Simulation summary

crystal, space group, case, theory, remark, result, experiment
KCoMnCl5, C2/c, -, r2SCAN+U+rVV10, -, energy separation to the next valence band of the same spin 0.01 eV, -
monoclinic La₂Ti₂O₅Se₂, C2/m, -, DFT (r2SCAN), -, mean net atomic charge of La from Bader analysis 1.96 e; mean net atomic charge of Ti from Bader analysis 2.29 e; mean net atomic charge of O from Bader analysis -1.22 e; mean net atomic charge of Se from Bader analysis -1.18 e, -
Zn4Sn2SeS3Cl8, Pm, -, hybrid DFT (HSE06), -, computed bandgap energy 2.11 eV, -
monoclinic Gd₃YFe₄O₁₂, Pm, -, r2SCAN+U, -, spontaneous magnetization 0.36 T, -
rhombohedral MgZnSeS, R3m, "missing selenium atom (v_Se), in the growth that favours it most", r2SCAN with HSE06 band edges, -, formation energy in the +2 charge state with the Fermi level at the valence band maximum -0.85 eV; formation energy in the +1 charge state with the Fermi level at the valence band maximum 1.18 eV; formation energy in the 0 charge state with the Fermi level at the valence band maximum 2.56 eV; formation energy in the -1 charge state with the Fermi level at the valence band maximum 5.33 eV; formation energy in the -2 charge state with the Fermi level at the valence band maximum 8.17 eV, -
orthorhombic Si₂N₂O(110)/orthorhombic Ag₂O₃(010) heterojunction, -, -, r2SCAN+rVV10 with HSE06 band edges, -, band offset VBM(film) − VBM(substrate) -0.38 eV; band offset CBM(film) − CBM(substrate) 4.57 eV, -
rhombohedral CsAg₂InBr₆, R3, -, r2SCAN+rVV10 shifted to the HSE06 gap, -, refractive index n (λ → ∞) 2.00; clamped-ion dielectric permittivity ε(∞) 4.02; 589 nm refractive index 2.09; Δn(λ → ∞) 0.009; birefringence at a wavelength of 589 nm 0.006; direct optical absorption onset E_onset at 1 μm⁻¹ 2.86 eV, -
antifluorite K₂Te, -, -, rev-vdW-DF2, -, formation enthalpy -1.04 eV atom⁻¹, -
cubic ScN(100)/orthorhombic LiC(101) stack, -, -, r2SCAN+rVV10, -, ideal work of separation (W_sep) 0.79 J/m^2; shortest distance across the interface 2.05 Å; interface dipole barrier 0.57 eV, -
tetragonal AgGaS₂, -, -, DFT (r2SCAN), -, electron Fröhlich parameter αe 0.403; e⁻ polaron binding energy 15 meV; electron polaron mass 0.19 m_e; αh 0.843; hole polaron binding energy 32 meV; average LO phonon energy 38 meV, -
BN, P63/mmc, -, hybrid DFT (HSE06), -, computed direct band gap 6.08 eV, "BN (hexagonal (layered), P63/mmc): smallest direct gap 6.42 eV (film, 300 K, photocurrent excitation spectroscopy)"
tetragonal Y₄Hg₃Zn, P4/mmm, at 8 GPa, hybrid DFT (HSE06), -, average volume per atom 22.7 Å³/atom, -
monoclinic SrAg(CO₃)₂, C2/c, -, hybrid DFT (HSE06), -, computed direct band gap 1.49 eV, -
orthorhombic MgZn₂S₃, Imm2, missing magnesium atom (v_Mg), r2SCAN with HSE06 band edges, -, number of unpaired electrons (q = +2) 0.00; number of unpaired electrons (q = -1) 1; number of unpaired electrons (q = -2) 0.00, -
NpAl3, Pm-3m, +4.5% uniaxial strain along [110], SevenNet-0 (machine-learned potential), not the ground state, minimum optical phonon frequency ω_min at the Γ point (imaginary modes negative) 86.57 1/cm, -
orthorhombic HfTiMo₂N₂, Imma, -, hybrid DFT (HSE06), -, "N(E) within ~0.4 eV of EF 0.361 states/eV per atom; energy of mixing ΔE_mix (reference states: HfMoN and TiMoN, both in space group P4/nmm) 25.52 meV per atom", -
monoclinic SiP, C2/m, -, r2SCAN+rVV10, -, electron effective mass parallel to the layers 0.39 m_e; conduction-band density-of-states effective mass 1.3 m_e; effective density of states in the conduction band at 300 K 3.8e+19 cm⁻³; gap to the next-higher conduction band 0.03 eV; effective hole mass 0.76 m_e; hole effective mass parallel to the layers 1.2 m_e, -
cubic WCu₃, Fm3̄m, -3.6% biaxial strain in the (001) plane, WC, "doubtful: the average over energy may be far from the value at the Fermi level itself, and can even change the other way", N(E) within ~0.2 eV of EF 0.585 states/eV per atom, -
triclinic SiAsS, P1̄, -, "AMSET without the carriers' screening of phonons (r2SCAN's bands fitted to HSE06's, with spin-orbit coupling)", -, "hole mobility at 600 K (AMSET) 16 cm2/V·s; p-type PF_max (AMSET, 600 K) 9.9 μW/(cm K²); Seebeck coefficient calculated with AMSET at 600 K and a hole concentration of 10¹⁹ cm⁻³ 429 μV K⁻¹; ZT_max (p-type, T = 600 K, κph assumed) 0.44; second-best-axis μp at 600 K computed with AMSET 18 cm2/V·s; hole POP scattering rate at 600 K (undoped crystal) 71.1 per ps", -
orthorhombic Ti₂Ta₂Pt₄Al₃Cu₅, Fmm2, -, SCAN+rVV10, doubtful: it includes the strain energy of another functional's geometry, formation enthalpy -0.53 eV atom⁻¹, -
tetragonal Sr₄Hf₃O₁₀, I4/mmm, -, DFT (r2SCAN), -, position of the strongest Raman peak 86 1/cm; area percentage of the strongest Raman peak 40; Raman efficiency dS/dΩ of the most intense line 30 ×10⁻⁹ per cm per sr; combined scattering efficiency of all Raman-active modes 74 ×10⁻⁹ per cm per sr; ⟨ε∞⟩ 3.94, -
Rb3Bi3UTe8, R-3m, -, r2SCAN+rVV10, -, U-site μ_spin magnitude (incl. SOC) 1.97 Bohr magnetons, -
rhombohedral CoRh₃O₈, R3̄m, -, HSE06+D3(BJ), doubtful, average volume per atom 10.9 Å³/atom, -
tetragonal Sr₂ScPt₇P₃, I4̄m2, -, DFT (r2SCAN), -, magnitude of CQ(Sc) 0.912 MHz; highest nuclear quadrupole resonance frequency of scandium 0.195 MHz, -